DFT results

At the r²SCAN level, Y2IrB6 in Pbam shows a bulk modulus of 207 GPa. At the GGA-PBEsol level, InGa$_{5}$AlAs$_{7}$ in R3m, No. 160 shows a bulk modulus of 67 GPa. At the r²SCAN level, Sc$_{3}$Co$_{2}$ in C2/m, No. 12 shows a bulk modulus of 72 GPa. According to r²SCAN, TiFeRhGa in F$\bar{4}$3m, No. 216 has a bulk modulus of 184 GPa. According to r²SCAN, Kurrol's salt (sodium metaphosphate) in P2$_{1}$/c, No. 14 has a bulk modulus of 41 GPa. At the PET-OMat-S (machine-learned potential) level, Ru$_{2}$NiAl in P4/mmm, No. 123 shows a bulk modulus of 223 GPa. At the r²SCAN level, beta-AlPt shows a bulk modulus of 206 GPa. At the GGA-PBEsol level, ZrRh2Au in P4/mmm shows a bulk modulus of 220 GPa. At the r²SCAN level, open-framework silicon (Si24) shows a bulk modulus of 91 GPa. Experimentally, it has a bulk modulus of 91 GPa (powder, synchrotron X-ray diffraction in a diamond anvil cell). According to r²SCAN, SrPtO3 in Cmcm has a bulk modulus of 163 GPa. According to r²SCAN, Sc$_{6}$NiPd$_{5}$ in Immm, No. 71 has a bulk modulus of 120 GPa. At the rVV10 level, NbPt$_{3}$S$_{3}$Se$_{5}$ in P3m1, No. 156 shows a bulk modulus of 47 GPa. At the r²SCAN level, NdCoSi$_{3}$ in I4mm, No. 107 shows a bulk modulus of 126 GPa. According to PET-MAD-S 1.6+D3(BJ) (machine-learned potential), In3Al2As5 in Imm2 has a bulk modulus of 63 GPa. At the r2SCAN+rVV10 level, C5H10N2F2 in C2/c shows a bulk modulus of 12 GPa. According to r²SCAN, sodium tantalum oxide in R3c, No. 161 has a bulk modulus of 141 GPa. At the r²SCAN level, MnPt in P4/mmm shows a bulk modulus of 182 GPa. According to r²SCAN, Ta$_{4}$Mo$_{3}$Rh in Pmmm, No. 47 has a bulk modulus of 245 GPa. According to r²SCAN, Ag$_{2}$HgSiSe$_{2}$S$_{2}$ in C2, No. 5 has a bulk modulus of 49 GPa. According to r²SCAN, YScO2S in P4mm has a bulk modulus of 107 GPa. At the r2SCAN+rVV10 level, Na2CaCeSe4 in P2/m shows a bulk modulus of 39 GPa. At the GGA-PBEsol level, IrRhSn$_{4}$ in P4/mmm, No. 123 shows a bulk modulus of 122 GPa. At the r2SCAN+rVV10 level, Cs2LiYBr6 in Fm-3m shows a bulk modulus of 22 GPa. At the r²SCAN level, Sc$_{2}$NbWC$_{3}$H in R3m, No. 160 shows a bulk modulus of 210 GPa. According to SevenNet-0 (machine-learned potential), Ni$_{3}$CuAl$_{4}$ in P4/mmm, No. 123 has a bulk modulus of 140 GPa. At the GGA-PBEsol level, CuCo$_{3}$Al$_{2}$ in P4/mmm, No. 123 shows a bulk modulus of 194 GPa. According to r²SCAN, MgZr2N in R3m has a bulk modulus of 104 GPa. At the r²SCAN level, Sr$_{3}$Pd$_{4}$Zn$_{2}$ in C2/m, No. 12 shows a bulk modulus of 60 GPa. According to r²SCAN, ScZr$_{5}$ in Amm2, No. 38 has a bulk modulus of 87 GPa. According to PET-OMat-S (machine-learned potential), PdNi$_{3}$Ge$_{2}$ in P4mm, No. 99 has a bulk modulus of 162 GPa. According to GGA-PBEsol, PtPd$_{2}$Zn in Pmmm, No. 47 has a bulk modulus of 204 GPa. At the r²SCAN level, Y$_{2}$Pd in Pnma, No. 62 shows a bulk modulus of 64 GPa.